First-principles data

crystal & symmetry & system & theory & result & experiment \\
\hline
hexagonal ZrTa2 & P63/mmc & - & DFT (r2SCAN) & unscreened plasma energy of the conduction electrons 3.29 eV; lowest principal unscreened plasma frequency 3.07 eV; ħω of the lowest plasmon 19.35 eV; solar absorptivity of the opaque material 36 %; visible light transmittance of a 10 nm film 15 %; hyperbolic bandwidth 0.00 eV & - \\
ScNi2Zn & P4/mmm & - & PET-OMat-S (machine-learned potential) & average volume per atom 13.9 Å³/atom & - \\
hexagonal tungsten sulfoselenide (WSeS) & P-6m2 & antisite S on the Se sublattice (S_Se), under the most favorable growth conditions for the defect & r²SCAN+rVV10 with HSE06 band edges & defect formation energy E^f for a mid-gap Fermi level -0.08 eV & - \\
orthorhombic cobalt tellurite (CoTeO3) & Pnma & - & r²SCAN+U & modulus of elasticity in shear 53.7 GPa; Young's modulus (Y) 137 GPa; Poisson ratio 0.27; crystal density 6.41 g cm⁻³; hydrostatic bulk modulus 100 GPa; universal elastic anisotropy index 0.34 & - \\
orthorhombic TbAsS & Pnma & - & DFT (r2SCAN) & solar absorptivity of the opaque material 55 %; visible light transmittance of a 10 nm film 36 %; hyperbolic bandwidth 0.00 eV; mean imaginary dielectric constant ε₂ due to interband transitions at wavelengths of 800 to 2500 nm 19 & - \\
α-FeSi2/6H-SiC(0001) Schottky junction & - & - & DFT (r2SCAN) & specific interfacial energy 1.36 J/m² & - \\
tetragonal Sc2ZrGa2 & P4/mbm & - & DFT (r2SCAN) & L* (CIELAB colour) 71; CIELAB a* 6; b* coordinate in CIELAB colour space 2; CIELAB chroma C* 6 & - \\
cubic Li2RhGa & F-43m & +1.2% isotropic strain within the (001) plane & N12 & average volume per atom 13.0 Å³/atom & unstrained Li2RhGa (F-43m): volume = 13.72 Å³/atom (diffraction) \\